Simulation summary

crystal  space group  case  method  remark  result  lab value
LaBN2  R-3m, #166  -1.5% biaxial strain in the (10-10) plane  r2SCAN  -  min. optical phonon freq. at Γ (imag. as negative) 206.2 1/cm; mean κ_lat (T = 300 K) 16.60 W/m-K; lattice thermal conductivity κ_⊥ (normal to c) at 300 K 16.78 W/m-K; c-axis lattice thermal conductivity at 300 K 16.23 W/m-K; orientation-averaged phonon thermal conductivity at 300 K for isotopically pure material 16.67 W/m-K  -
Gd3CuSnS7  P63  -  r2SCAN  -  abs(m_spin) on Gd (SOC) 6.94 Bohr magnetons; total m_s (with SOC) 6.97 μB per formula unit  -
Pb6S2SeTe3  Pmmm, #47  -  r2SCAN+rVV10  doubtful: the gap is so narrow that the bands may be inverted  reciprocal of the direction-averaged inverse hole effective mass 0.095 m₀  -
orthorhombic ZnGeN2  Pna21  -  revTPSS  -  lattice parameter a 5.480 Å; b-axis lattice constant 6.467 Å; cell parameter along the c axis 5.221 Å  a = 5.45 Å (powder, neutron diffraction, on the paper's own axes)
KNa2PO3S  Cm, #8  -  HSE06  -  theoretical maximum bandgap in the neighbourhood of the Fermi energy 5.430 eV; theoretical energy gap between occupied and unoccupied states 5.430 eV  -
Y3Be2B4  P-3m1, #164  -  r2SCAN+rVV10  the magnetic order is undecided  magnetic moment 0.1 μ_B/atom  -
Zr3Cu2In3  P-62m, #189  -  r2SCAN  -  principal EFG component V_zz at the Zr site 6.76 ×10²¹ V/m²; η of the EFG at Zr 0.33; Zr quadrupolar coupling constant C_Q (absolute value) 28.8 MHz; highest nuclear quadrupole resonance frequency of zirconium 8.46 MHz; principal EFG component V_zz at the Cu site -2.62 ×10²¹ V/m²; η of the EFG at Cu 0.00  -
bridgmanite (MgSiO3)  -  (120) facet, O termination above O and MgO, from the bulk band edges  HSE06  -  E_vac − E_CBM 0.3 eV  -
KIrHCl6  P1  -  r2SCAN+rVV10  -  formation energy from the elements -1.0 eV atom⁻¹  -
Zr2PdAl2  P4/mbm  -  PET-OMat-S (machine-learned potential)  doubtful: the cell is unstable against strain in DFT  elastic stiffness constant C11 120.8 GPa; elastic stiffness constant C12 144.8 GPa; elastic stiffness constant C13 79.28 GPa; elastic stiffness constant C33 161.2 GPa; elastic stiffness constant C44 92.05 GPa  -
C17H14N2O3  P-1, #2  -  HSE06  -  theoretical smallest direct band-gap energy E_g,dir 2.94 eV; theoretical band gap including spin-orbit coupling 2.95 eV  -
distorted inverse spinel LiCuVO4  -  -  r2SCAN+U  -  theoretical band-gap energy 1.9 eV  optical gap 2.15 eV (single crystal, along b, ellipsometry on cooling)
TeSe5  C2, #5  -  r2SCAN and r2SCAN+rVV10  -  refractive index for light polarized along the b axis 3.296; refractive index n for polarisation along θ = 81° from z, φ = 180° from x 3.309; refractive index n for polarisation along θ = 9° from z, φ = 0° from x 4.095  -
HgCdAsBr  Pmma, #51  -  r2SCAN+rVV10  -  formation energy from the elements -0.4 eV atom⁻¹  -
Al2S3  Cc  -  r2SCAN  -  single-axis rms displacement u_rms (Al, 298 K) 0.099 Å; single-axis rms displacement u_rms (S, 298 K) 0.104 Å  -
Ti2Rh6B  Fm-3m, #225  -  r2SCAN  -  vibrational free energy F_vib at T = 50 K 42 meV/atom; vibrational free energy F_vib at T = 100 K 40 meV/atom; vibrational free energy F_vib at T = 200 K 25 meV/atom; vibrational free energy F_vib at T = 298 K 1 meV/atom; vibrational free energy F_vib at T = 600 K -116 meV/atom; vibrational free energy F_vib at T = 1000 K -328 meV/atom  -
Cd3BeTe4  I-42m, #121  -  r2SCAN+rVV10 and r2SCAN  -  strongest infrared line wavenumber 404 1/cm; IR intensity of the most intense mode 687 km/mol; sum of IR intensities 1619 km/mol; highest polar LO phonon frequency 429 1/cm  -
HgCd2O3  R-3m, #166  -  r2SCAN+SOC  -  valence-band spin splitting 0.00 meV; valence-band spin-splitting coefficient α 0.00 eV Å; spin splitting of the conduction band 0.00 meV; conduction-band spin-splitting constant α 0.00 eV Å  -
Y2O2(CO3)  Cmcm  at 300 K  r2SCAN  -  intragranular κ_lat along the a axis (grain size 100 nm) 3.0 W/m-K; lattice thermal conductivity along the b axis within a single 100 nm grain 2.6 W/m-K; lattice thermal conductivity along the c axis within a single 100 nm grain 3.1 W/m-K  -
HfCrRuAl  F-43m, #216  Ti incorporated on the Cr sublattice (Ti_Cr), 1 in 8  r2SCAN  -  lattice parameter a 6.292 Å; average bond length at the dopant site (8 nearest neighbors) 2.744 Å; relative change in volume per atom 0.646 %  -
vacancy-ordered double perovskite Cs2NbCl6  -  -  r2SCAN+rVV10 shifted to the HSE06 gap  -  long-wavelength limit of the optical refractive index n_∞ 1.91; ε_∞ 3.64; RI at 589 nm 1.63; absorption threshold for vertical transitions at α = 1 μm⁻¹ 1.70 eV; theoretical blueshift of the absorption onset from the bandgap 0.11 eV; absorption threshold for vertical transitions at α = 10 μm⁻¹ 1.70 eV  -
Al2WO6  P-31m  (0001) surface, ending in half a plane of Al over 3 O  r2SCAN  -  surface energy 1.4 J/m2  -
CaBiO3  R3, #146  electron carriers  HSE06+SOC  -  maximum PF/τ at 300 K 9.6 ×10¹⁰ W/(m K² s); maximum PF/τ at 600 K 14 ×10¹⁰ W/(m K² s); maximum PF/τ at 900 K 12 ×10¹⁰ W/(m K² s)  -
Zr18Co5Sn4  Pm, #6  -  r2SCAN  -  DOS at E_F 0.97 per eV per atom  -
AlN  F-43m  N on Al's site  r2SCAN with HSE06 band edges  -  zero-phonon transition energy for hole capture by the q = 0 defect 2.40 eV; structural relaxation energy after a defect of charge 0 captures a hole 1.20 eV; average vibrational quantum for hole capture by a center of charge 0 46 meV; lower-bound estimate of the Huang–Rhys parameter S for hole trapping in charge state 0 25.8; classical hole capture barrier (q = 0) 0.30 eV; peak emission energy E_em for hole capture at charge 0 (if radiative) 1.20 eV  -
SmPdAs  P63mc, #186  -  r2SCAN+SOC  The undoped crystal's own electrons and holes change the coefficient by 10 μV/K or more up to 10²⁰ per cm³ at 300 K, up to 10²⁰ at 600 K and up to 10²¹ at 900 K, and the second set's often at heavier doping and lower temperature too. Those values, of which some even have their sign reversed, hang on the overlap, and on giving electrons and holes the same relaxation time. r2SCAN can close a real gap. In the DFT code and without spin-orbit coupling, HSE06 gives these bands no gap  σ_aa/τ at zero doping and T = 300 K 62 ×10¹⁸ per Ω m s; σ_aa/τ at zero doping and T = 600 K 70 ×10¹⁸ per Ω m s; σ_aa/τ at zero doping and T = 900 K 83 ×10¹⁸ per Ω m s; σ_c/τ (undoped, 300 K) 23 ×10¹⁸ per Ω m s; σ_c/τ (undoped, 600 K) 28 ×10¹⁸ per Ω m s; σ_c/τ (undoped, 900 K) 34 ×10¹⁸ per Ω m s  -
MnFeSi2O6  C2/c  (010) surface, ending in half a plane of Fe over 2 O  r2SCAN+U  -  atom-projected moment m of the Fe atoms closest to the surface 3.18 Bohr magnetons; atom-projected moment m of the Mn atoms closest to the surface 4.00 Bohr magnetons  -
MgAl2Se4  Ima2, #46  Ima2 order  r2SCAN  -  formation energy from the elements -1.1 eV atom⁻¹  -
HfZrAg6  Pmm2, #25  -  r2SCAN  -  ⟨q_Bader⟩(Hf) 1.68 e; ⟨q_Bader⟩(Zr) 1.64 e; ⟨q_Bader⟩(Ag) -0.55 e  -
Pt8AgAu  P2/m, #10  -  optB88-vdW  doubtful: it includes the strain energy of another functional's geometry  formation energy from the elements 0.0 eV atom⁻¹  -
Hf2ZrNbN4  I-4m2, #119  (100) facet, 6.7 Å film  PBEsol  -  work function 2.4 eV  -
LiBaLaTe3  Cmcm, #63  -  r2SCAN+rVV10 shifted to the HSE06 gap  -  theoretical blueshift of the absorption onset from the bandgap 0.58 eV; absorption threshold for vertical transitions at α = 10 μm⁻¹ 3.04 eV; direct contribution to the absorption coefficient at 589 nm 0.14 per μm; ideal solar cell efficiency for a 0.5 μm thick absorber with direct absorption only 12.3 %  -